Calculated properties

- In2Si3B2O10 [Fdd2]: DFT-r2SCAN calculated smallest direct band-gap energy Eg,dir 3.32 eV
- cubic HgF2: r2SCAN+rVV10 calculated smallest direct band-gap energy Eg,dir 1.44 eV
- RbOH [Cmc21]: DFT-HSE06 calculated smallest direct band-gap energy Eg,dir 5.46 eV
- Li4Mg3CdAs4 [No. 215]: DFT-HSE06 calculated smallest direct band-gap energy Eg,dir 1.97 eV
- Cs2LiLaBr6 [No. 164]: r2SCAN+rVV10 calculated smallest direct band-gap energy Eg,dir 4.53 eV
- RuPo2 [No. 58]: DFT-HSE06 calculated smallest direct band-gap energy Eg,dir 0.99 eV
- CoAsS3 [No. 62]: DFT-HSE06 calculated smallest direct band-gap energy Eg,dir 1.67 eV
- CsCa(NO2)3 [R3]: DFT-HSE06 calculated smallest direct band-gap energy Eg,dir 4.83 eV, mass density 2.94 g/cm3, energy above the convex hull of competing phases 107 meV per atom
- Ba2MgH6 [P-3m1]: DFT-HSE06 calculated smallest direct band-gap energy Eg,dir 3.97 eV
- spinel Lu2CdS4: DFT-HSE06 calculated smallest direct band-gap energy Eg,dir 2.13 eV; vs experimental value: band gap = 2.5 eV (powder, 300 K, optical)
- SnTe [Cmc21]: DFT-HSE06 calculated smallest direct band-gap energy Eg,dir 1.04 eV; vs experimental value: SnTe (NaCl type, Fm-3m): band gap = 0.3 eV
- BaMg2Br6 [No. 162]: DFT-HSE06 calculated smallest direct band-gap energy Eg,dir 5.69 eV
- NaLiS [No. 129]: r2SCANh calculated smallest direct band-gap energy Eg,dir 4.47 eV, mass density 1.97 g/cm3, energy above the convex hull of competing phases -11 meV per atom
- Rb2U2O7 [No. 14]: DFT-HSE06 calculated smallest direct band-gap energy Eg,dir 3.64 eV
- RbTaOCl4 [C2]: DFT-HSE06 calculated smallest direct band-gap energy Eg,dir 4.35 eV, calculated band gap with SOC 4.19 eV
- Be2GeO4 [No. 14]: DFT-HSE06 calculated smallest direct band-gap energy Eg,dir 6.63 eV, mass density 3.88 g/cm3, energy above the convex hull of competing phases 54 meV per atom; vs experimental value: Be2GeO4 (R-3): density = 3.868 g/cm³
- CaPbF6 [R-3]: r2SCAN+rVV10 calculated smallest direct band-gap energy Eg,dir 3.39 eV
- YHfF7 [P21]: DFT-HSE06 calculated smallest direct band-gap energy Eg,dir 9.19 eV
- LiTaN2 [No. 141]: DFT-HSE06 calculated smallest direct band-gap energy Eg,dir 1.09 eV
- GeClF [No. 14]: DFT-HSE06 calculated smallest direct band-gap energy Eg,dir 4.74 eV
- Ba2Sr2Nb2O9 [No. 15]: r2SCANh calculated smallest direct band-gap energy Eg,dir 4.53 eV, mass density 5.75 g/cm3, energy above the convex hull of competing phases 3 meV per atom
- K2MgI4 [No. 65]: DFT-HSE06 calculated smallest direct band-gap energy Eg,dir 4.23 eV
- TlCrSnS4 [Pm]: DFT-HSE06 calculated smallest direct band-gap energy Eg,dir 2.07 eV
- Cs2La3YCl14 [No. 11]: DFT-HSE06 calculated smallest direct band-gap energy Eg,dir 5.77 eV
- SiICl [No. 12]: DFT-r2SCAN calculated smallest direct band-gap energy Eg,dir 1.60 eV
- Ac2MnFeO6 [No. 87]: r2SCAN+U calculated smallest direct band-gap energy Eg,dir 1.36 eV
- Rb2Na9LiO6 [No. 6]: DFT-r2SCAN calculated smallest direct band-gap energy Eg,dir 2.48 eV
- LuCdCCl [P-3m1]: r2SCAN+D4 calculated smallest direct band-gap energy Eg,dir 1.66 eV
- KCON [R-3c]: DFT-HSE06 calculated smallest direct band-gap energy Eg,dir 6.37 eV
- HgMnS2 [No. 115]: DFT-HSE06 calculated smallest direct band-gap energy Eg,dir 1.96 eV
- Mg4SiTe2 [No. 156]: DFT-HSE06 calculated smallest direct band-gap energy Eg,dir 2.02 eV
- Cs2Cd(CO3)2 [No. 166]: DFT-HSE06 calculated smallest direct band-gap energy Eg,dir 4.63 eV, mass density 4.41 g/cm3, energy above the convex hull of competing phases 34 meV per atom